Simulation summary

Q: What does r2SCAN+rVV10 give for C<sub>11</sub>H<sub>11</sub>BrO<sub>2</sub>S (space group Cc, No. 9)?
A: The electron effective mass along a direction 9° from [001] is 3.0 m_e, the effective mass of electrons along the crystallographic b axis is 5.9 m_e and the m<sub>e</sub>* (9° from a*) is 9.2 m_e.

Q: What does DFT (r2SCAN) give for KCdBO3 (space group P63/mmc)?
A: The electron effective mass for density of states calculations is 0.47 m_e, the N<sub>C</sub> (300 K) is 8.1e+18 cm⁻³, the energy separation to the next conduction band is 1.60 eV, the m<sub>h</sub> is 1.7 m_e, the valence-band density-of-states effective mass is 2.4 m_e and the effective DOS N<sub>v</sub> (T = 300 K) is 9.1e+19 cm⁻³.

Q: What does DFT (r2SCAN) give for the (010) surface of VCr2Ga (space group Ama2) (ending in half a plane of Ga over VCr)?
A: The average surface stress (f<sub>xx</sub> + f<sub>yy</sub>)/2 (positive in tension) is 1.4 N/m.

Task: estimate the DFT (r2SCAN) result for Mg<sub>2</sub>IrGa<sub>3</sub> (space group P6<sub>3</sub>/mmc, No. 194).
Answer: Ga–Ga nearest-neighbor distance 2.57 Å, first-neighbor distance r(Ir–Ga) 2.60 Å and first-neighbor distance r(Mg–Ga) 2.98 Å

As measured, unstrained InN (zincblende, F-43m) has a band gap of 0.61 eV (direct).
Q: What does LAK give for zincblende indium nitride (+2% uniaxial strain parallel to [110]) (remark: doubtful: the gap is so narrow that the bands may be crossed or inverted)?
A: The calculated direct band gap is 0.097 eV.

Task: estimate the DFT (r2SCAN) result for Sr<sub>4</sub>Au<sub>3</sub>Zn (space group Pmm2, No. 25) (remark: metallic, and in good metals electrons carry most of the heat).
Answer: ratio of bulk to shear moduli (K/G) 2.28, longitudinal sound velocity 2.92 km/s, S-wave velocity V<sub>S</sub> 1.53 km/s, average sound velocity 1.72 km/s, Debye temperature T<sub>D</sub> 165 K and minimum lattice thermal conductivity 0.35 W m-1 K-1

Q: What does r2SCAN+rVV10 give for NH4(HF)3F (space group R3c)?
A: The one-dimensional r.m.s. amplitude of vibration of nitrogen atoms at 0 K is 0.079 Å, the one-dimensional r.m.s. amplitude of vibration of hydrogen atoms at 0 K is 0.145 Å and the one-dimensional r.m.s. amplitude of vibration of fluorine atoms at 0 K is 0.091 Å.

Q: What does MACE-MPA-0 (machine-learned potential) give for V<sub>2</sub>MoRe (space group F-43m, No. 216) (lattice fixed to that of V<sub>2</sub>MoCr)?
A: The lowest zone-centre optic mode frequency (negative when imaginary) is 234.3 cm⁻¹.

Measurements on undoped BiTaO4 (P-1) find a band gap of 2.77 eV (powder, UV-visible diffuse reflectance).
Task: estimate the DFT (PBEsol) result for Ni substituting for Bi (site 2 of 2) in BiTaO4 (space group P-1) (25% Ni) (remark: doubtful).
Answer: calculated widest gap in the density of states around E<sub>F</sub> 1.113 eV

Task: estimate the r2SCAN+rVV10 result for OsIBr3 (space group Cc).
Answer: electron effective mass for density of states calculations 6.6 m_e, N<sub>C</sub> (300 K) 4.3e+20 cm⁻³, energy offset of the next same-spin conduction band 0.02 eV, m<sub>h</sub> 3.9 m_e, valence-band density-of-states effective mass 7.6 m_e and effective DOS N<sub>v</sub> (T = 300 K) 5.2e+20 cm⁻³

Task: estimate the r2SCAN+rVV10 result for the AgGaTe<sub>2</sub> (103) (I-42d)/CuAlTe<sub>2</sub> (103) (I-42d) heterointerface, fit 2 (remark: not checked against measurements).
Answer: valence band offset of the film with respect to the substrate -0.06 eV and conduction band offset of the film with respect to the substrate -1.01 eV

Task: estimate the DFT (LDA) result for SnGeSTe (space group Pmn2<sub>1</sub>, No. 31) (remark: doubtful: the gap is so narrow that the bands may be inverted).
Answer: harmonic mean of the directional hole effective masses 0.210 m_e

Task: estimate the MS1 result for CaNiO<sub>2</sub> (space group Cmcm, No. 63) (remark: doubtful: it includes the strain energy of another functional's geometry).
Answer: E<sub>f</sub> -2.01 eV per atom

Q: What does DFT (r2SCAN) give for glassy Si<sub>92</sub>H<sub>8</sub> (density 2.391 g/cm³) (remark: a learned potential made the glass)?
A: The static dielectric constant ε<sub>0</sub> is 17.075.

Q: What does DFT (r2SCAN) give for Rh<sub>2</sub>TiGa (space group Fm-3m, No. 225)?
A: The ε′(633 nm) is 19 and the imaginary part of the dielectric function at 633 nm is 18.

Task: estimate the DFT (r2SCAN) result for Ti<sub>3</sub>Ge (space group I-4, No. 82).
Answer: C<sub>11</sub> 209 GPa, C<sub>12</sub> 108 GPa, C<sub>13</sub> 68.3 GPa, C<sub>33</sub> 234 GPa, C<sub>44</sub> 63.4 GPa and C<sub>66</sub> 67.6 GPa

Q: What does DFT (r2SCAN) give for TlPdGaF<sub>6</sub> (space group P312, No. 149)?
A: The electron effective mass for density of states calculations is 21 m_e, the N<sub>C</sub> (300 K) is 2.4e+21 cm⁻³, the energy offset of the next same-spin conduction band is 0.00 eV, the m<sub>h</sub> is 7.9 m_e, the valence-band density-of-states effective mass is 8.6 m_e and the effective DOS N<sub>v</sub> (T = 300 K) is 6.3e+20 cm⁻³.

Task: estimate the r2SCAN+SOC result for NbCoRuGa (space group F-43m, No. 216).
Answer: Co orbital moment for magnetization along the c axis 0.048 μ_B and orbital contribution to the Co magnetic moment with spins oriented along the a axis 0.044 μ_B

Task: estimate the PBEsol+DMFT result for MnPtSe<sub>4</sub> (space group C2/m, No. 12) (remark: not the ground state).
Answer: maximum long-time d-shell magnetic moment in the paramagnetic phase 3.494 μ_B and maximum equal-time d-shell moment 3.693 μ_B

Task: estimate the DFT (r2SCAN) result for HfTi3Bi2As2 (space group P3m1).
Answer: ε′(633 nm) 7.2 and imaginary part of the dielectric function at 633 nm 17

Q: What does DFT (r2SCAN) give for Ca<sub>6</sub>Zn<sub>2</sub>N (space group Fm-3m, No. 225)?
A: The electron count per formula unit in the interstitial region is 0.56.

Q: What does DFT (r2SCAN) give for Ag<sub>3</sub>Ga<sub>8</sub> (space group Pm-3m, No. 221)?
A: The Ga–Ga nearest-neighbor distance is 2.66 Å and the first-neighbor distance r(Ag–Ga) is 2.68 Å.

Q: What does DFT (r2SCAN) give for LaRuAl (space group Pnma)?
A: The average volume per atom is 20.7 A^3/atom.

Task: estimate the DFT (r2SCAN) result for TiV<sub>14</sub>Mo (space group Cmmm, No. 65).
Answer: D(E<sub>F</sub>) 1.29 per eV per atom

Task: estimate the DFT (r2SCAN) result for Pt<sub>2</sub>In<sub>3</sub> (space group P-3m1, No. 164).
Answer: vib. free energy (50 K) 19 meV per atom, vib. free energy (100 K) 12 meV per atom, vib. free energy (200 K) -16 meV per atom, vib. free energy (298 K) -55 meV per atom, vib. free energy (600 K) -221 meV per atom and vib. free energy (1000 K) -501 meV per atom

Q: What does DFT (r2SCAN) give for Au4Ga2Sn (space group Cmmm)?
A: The width of the energy range where the principal components of Re ε differ in sign is 0.00 eV and the avg. Im ε<sub>inter</sub> for λ from 800 to 2500 nm is 67.

Task: estimate the DFT (r2SCAN) result for MnCoP2 (space group Pmc21).
Answer: E<sub>f</sub> -0.52 eV per atom

Task: estimate the DFT (r2SCAN) result for Mg<sub>2</sub>Ir<sub>2</sub>Ge (space group Immm, No. 71).
Answer: Ge NQCC (absolute value) 110 MHz and highest Ge NQR frequency 18.0 MHz

Task: estimate the DFT (r2SCAN) result for Co<sub>3</sub>Si<sub>2</sub> (space group R-3m, No. 166) (lattice fixed to that of Co<sub>3</sub>Ge<sub>2</sub>).
Answer: density of states within about 0.2 eV of the Fermi energy 0.630 states/eV per atom, near-E<sub>F</sub> spin polarization -59.01 % and maximum site-projected spin moment 0.641 μ_B

Q: What does DFT (r2SCAN) give for Ti<sub>4</sub>InC<sub>2</sub>Te (space group P-6m2, No. 187)?
A: The n(C 2p) per atom summed over filled states is 3.4, the normalized first moment of the occupied C 2p projected density of states about E<sub>F</sub> is -3.51 eV, the n(Te 5s) per atom summed over filled states is 1.7, the normalized first moment of the occupied Te 5s projected density of states about E<sub>F</sub> is -12.83 eV, the n(Te 5p) per atom summed over filled states is 4.4 and the normalized first moment of the occupied Te 5p projected density of states about E<sub>F</sub> is -4.61 eV.

Q: What does DFT (r2SCAN) give for LiTi3O2 (space group P63/mmc)?
A: The bulk modulus K is 132 GPa.

Task: estimate the PBEsol+DMFT result for the neutral cobalt vacancy (V<sub>Co</sub>) (site 2 of 2) in MgCo (space group Fd-3m, No. 227) (24-atom supercell).
Answer: maximum long-time d-shell magnetic moment in the paramagnetic phase 0.773 μ_B and maximum equal-time d-shell moment 1.544 μ_B